First-principles data

Crystal & Symmetry & Case & Functional & Volume [Å³ per atom] & measured \\
\hline
sodium zinc antimonide (NaZnSb) & P4/nmm & +3% biaxial strain in the (001) plane & DFT (LDA) & 23.2 & unstrained NaZnSb (P4/nmm): volume = 24.61 Å³/atom (diffraction) \\
MgSn5S6 & C2/m & - & DFT-HSE06 & 23.9 & - \\
Sc2CoIr & Fm-3m & - & DFT-r2SCAN & 16.1 & - \\
Cs3AgGe4 & Pmmn & - & DFT-r2SCAN & 37.0 & - \\